Calculated properties

With HSE06, we obtain for a (0 1 0)-oriented surface of RbGaP (space group C2/m) (5.9 Å thin film) a surface energy of 0.4 J/m².
Calculations on TlSe-type In0.5Ga0.5Se with r²SCAN+rVV10 yield an interband ε2 (0.5 eV) of 11, an interband ε2 (0.75 eV) of 9.3, an interband ε2 (1 eV) of 5.7, an interband ε2 (1.25 eV) of 4.0, an interband ε2 (1.5 eV) of 3.2 and an interband ε2 (2 eV) of 2.8.
Calculations on Cs2YbP2O7 (space group Cm) with r²SCAN shifted to the HSE06 gap yield a refractive index at 589 nm (perpendicular to the ab plane) of 1.70, a refractive index at 589 nm (along b) of 1.72 and a refractive index at 589 nm (along a) of 1.73.
Calculations on Ti3TaS8 (space group R-3m) with r²SCAN+rVV10 yield an elastic constant (C11) of 159 GPa, an elastic constant (C12) of 33.1 GPa, an elastic constant (C13) of 10.8 GPa, an elastic constant (C33) of 41.8 GPa, an elastic constant (C44) of 5.6 GPa and an elastic constant (C14) of 0.8 GPa.
Calculations on fcc Al(100) on top of spinel ZnRh2O4(100) with r²SCAN+rVV10 yield a shortest distance across of 1.79 Å and an interface dipole of -0.490 eV.
Calculations on Li2ZnMnF6 (space group R-3) with r2SCAN yield a density of 3.71 g/cm³, an energy above competing phases of 23 meV/atom and a cohesive energy of 4.20 eV/atom.
Calculations on CoAg4Cu3 (space group P3m1) (-1.5% (10-10) biaxial strain) with r2SCAN yield a volume of 14 Å³ per atom.
Calculations on V_Li (q = 0) in Li2FeF5 (space group C2/c) (μ_Li at the Li-rich limit) with r²SCAN+U yield a change of net moment of 1 μB.
With derived from AMSET without the carriers' screening of phonons (r²SCAN's bands fitted to HSE06's, with spin-orbit coupling), and from the phonons' Boltzmann equation (r²SCAN), we obtain for Zr2N2S (space group P63/mmc) a peak figure of merit with holes at 600 K for the lattice scaled from 300 K of 0.0247.
With PET-MAD-S 1.6 (machine-learned potential), we obtain for ordered Hf1.5Ti0.5CS (space group P-6m2) a bulk modulus of 162 GPa.
With r²SCAN+rVV10, we obtain for Ac2Ni2I (space group P-6m2) a volume of 28 Å³ per atom.
With r²SCAN+rVV10, we obtain for Rb8O3I2 (space group C2/m) a computed least direct gap with spin-orbit coupling of 1.08 eV.
With r²SCAN+rVV10, we obtain for hexagonal Ta2AlC(0001) on top of tetragonal AgAlSe2(103) a shortest distance across of 2.59 Å and an interface dipole of -0.524 eV.
Calculations on HfNb2Mo8 (space group C2/m) with r2SCAN yield a colour CIELAB (L*) of 82, a colour CIELAB (a*) of -1, a colour CIELAB (b*) of 1 and a colour CIELAB (C*) of 1.
With DD-RSH-CAM, we obtain for V_N in sinoite (disilicon dinitride oxide) (remark: further charges may be stable) a transition level above valence band (+1/0) of 4.05 eV, a transition level below conduction band (+1/0) of 4.09 eV, a transition level above valence band (0/-1) of 4.79 eV, a transition level below conduction band (0/-1) of 3.34 eV, a transition level above valence band (-1/-2) of 7.30 eV and a transition level below conduction band (-1/-2) of 0.84 eV.
With PBEsol, we obtain for Ni3S2 (space group R32) a spin moment of Ni of 0.00 μB.
Calculations on Y substituting for Sc (12-fold site) in Sc6ZnTe2 (space group P-62m) (1 in 18) with HSE06 yield a substitution energy of 0.3 eV.
With r2SCAN, we obtain for HfCr5P3 (space group P21/m) (remark: metallic, and in good metals electrons carry most of the heat) a bulk over shear modulus of 1.35, a longitudinal sound speed of 5.70 km/s, a transverse sound speed of 3.48 km/s, a mean sound speed of 3.85 km/s, a Debye temperature of 483 K and a minimum lattice thermal conductivity of 1.3 W/(m K).
With r2SCAN, we obtain for Cu3Ti(PO4)4 (space group Pm) an energy above hull of 75 meV/atom, a cohesive energy of 5.09 eV/atom and a density of 3.48 g/cm³.
Calculations on cobalt(II) niobate (space group P42/mnm) with r²SCAN+U yield a Neel temperature of 0.89 K, a mean field temperature of 13 K and a Curie Weiss temperature of -9.3 K. Measurements on CoNb2O6 (Pbcn) find a Néel temperature of 2.95 K (into an incommensurate spin-density wave).
With r2SCAN, we obtain for ordered Mg0.8Zn0.2Pt3 (space group P4/mmm) a permittivity at 633 nm (ε1) of -7.6 and a permittivity at 633 nm (ε2) of 24.
Calculations on MgCdRh8Zn4Ge2 (space group I4/mmm) with BEEF-vdW (remark: doubtful: it includes the strain energy of another functional's geometry) yield an energy of mixing from MgRh4Zn2Ge and CdRh4Zn2Ge in the P4/mmm structure of 2.266 meV/atom.
With PBEsol, we obtain for KMnAs (space group P4/nmm) (at 4.5 GPa) an elastic constant C13 of 29.83 GPa, an elastic constant C33 of 49.75 GPa, an elastic constant C44 of 15.73 GPa, a largest spin moment on one atom of 1.596 μB, a Poisson's ratio (Hill average) of 0.299 and a longitudinal speed of sound in a polycrystal of 4.028 km/s.
Calculations on Zr3ZnPtNiAl3 (space group P-6) with SCAN+rVV10 (remark: doubtful: the average over energy may be far from the value at the Fermi level itself, and can even change the other way) yield a density of states within about 0.2 eV of the Fermi level of 0.406 states/eV per atom.